Simulation summary

Formula  Space group  Case  measured  Functional  Remark  Mean atomic volume [Å³ per atom]
FeRuSrB2  I-4m2, no. 119  -  -  PBEsol  -  15
Ta5Ti5P6  Amm2, no. 38  -  -  r2SCAN  -  15
Zn5Rh6Ge  Cmmm, no. 65  -  -  r2SCAN  -  13
spinel In2HgS4  -  -  volume = 22.57 Å³/atom (diffraction)  r2SCAN  -  23
Li6Ni5O10  P-1  -  -  r²SCAN+U  -  9
CuNi4Pt3  I4/mmm, no. 139  under 15 GPa  -  r2SCAN  doubtful  12
Au3Ti2  Cmcm, no. 63  -  -  PET-OMat-S (machine-learned potential)  -  17
ordered In0.875Al0.125P  F-43m, no. 216  -  -  r²SCAN+rVV10  -  25